kotulskite (PdTe): calculated and measured properties

Volume
- lab: 21.17 Å³/atom (diffraction)
- calculated, vdW-DF-C09: 21.57 Å³/atom
- calculated, SOGGA: 20.7 Å³/atom
- calculated, TPSS: 21.65 Å³/atom
- calculated, SevenNet-0 (machine-learned potential): 22.24 Å³/atom
- calculated, MACE-MPA-0 (machine-learned potential): 22.4 Å³/atom
- calculated, DFT (r2SCAN): 21.74 Å³/atom
- calculated, HISS: 21.23 Å³/atom
- calculated, RPBE: 22.57 Å³/atom
- calculated, DFT (LDA): 20.43 Å³/atom
- calculated, DFT-PBEsol: 21.02 Å³/atom
- calculated, r2SCAN+D3(BJ)-ATM: 21.47 Å³/atom
- calculated, hybrid DFT (HSE06): 21.33 Å³/atom
- calculated, CHGNet 0.3.0 (machine-learned potential): 22 Å³/atom
- calculated, rMS-RPBEl: 21.25 Å³/atom

Entropy at 300 K
- lab: 21.42 cal/(mol K) (standard entropy, 298.15 K, low-temperature calorimetry)
- lab: 89.6 J/(mol K) (standard entropy, hexagonal, 298 K)
- calculated, PET-OMAD-S (machine-learned potential): 87.12 J/(K mol PdTe)
- calculated, DFT-PBEsol: 87.7 J/(K mol PdTe)

Lattice constant a
- lab: 4.13 Å (NiAs type)
- lab: 4.152 Å (NiAs-type hexagonal, powder X-ray diffraction)
- lab: 4.152 Å (diffraction)
- calculated, DFT (r2SCAN): 4.184 Å
- calculated, DFT-PBE: 4.214 Å
- calculated, DFT-PBEsol: 4.159 Å